DFT-HSE06 run on PuNiMgO₆ in C2/c, #15 finished: calculated direct band gap = 2.40 eV
DFT-HSE06 run on TmCuS2 in Pnma (remark: 4f levels left out) finished: calculated direct band gap = 2.76 eV
DFT-HSE06 run on CaEuAuAs in F-43m finished: calculated direct band gap = 0.57 eV
DFT-HSE06 run on SrZn2As2 in P-3m1 finished: calculated direct band gap = 1.15 eV
DFT-HSE06 run on Ag₅Cl₂F₃ in C2/m, #12 finished: calculated direct band gap = 1.91 eV, calculated E_gap with SO coupling = 1.66 eV
DFT-HSE06 run on α-SrCN₂ in Pnma, #62 finished: calculated direct band gap = 5.56 eV
DFT-HSE06 run on MnCaBaSe₃ in Cmcm, #63 finished: calculated direct band gap = 2.73 eV
DFT-HSE06 run on Zn₄Eu₈Ba₅O₂₁ in I4/m, #87 finished: calculated direct band gap = 3.06 eV
DFT-HSE06 run on ScRa₂O₃Cl in P4/nmm, #129 finished: calculated direct band gap = 5.25 eV, calculated E_gap with SO coupling = 5.02 eV, calculated direct band gap with SOC = 5.17 eV
DFT-HSE06 run on MoHoB₄ in Pbam, #55 (remark: 4f levels left out) finished: calculated direct band gap = 0.63 eV
DFT-HSE06 run on Ca2C3 in C2/m finished: calculated direct band gap = 1.99 eV
DFT-HSE06 run on TmTbK₂S₄ in P2/m, #10 (remark: 4f levels left out) finished: calculated direct band gap = 3.22 eV
DFT-HSE06 run on Cr₂Se₃ in R-3m, #166 finished: calculated direct band gap = 1.33 eV
DFT-HSE06 run on CaSiN₂ in P2₁/c, #14 finished: calculated direct band gap = 5.33 eV, calculated E_gap with SO coupling = 5.07 eV; vs expt.: CaSiN2 (orthorhombic, Pbca): optical gap 4.16 eV (powder, diffuse reflection spectrum), optical gap 4.16 eV (approximate value, diffuse reflection spectrum)
DFT-HSE06 run on orthorhombic GaLaO₃ in Pnma, #62 finished: calculated direct band gap = 5.48 eV, calculated E_gap with SO coupling = 5.38 eV; vs expt.: band gap 4.4 eV (orthorhombic perovskite), band gap 4.4 eV
DFT-HSE06 run on CdSO₄ in Cmcm, #63 finished: calculated direct band gap = 5.42 eV, calculated E_gap with SO coupling = 5.03 eV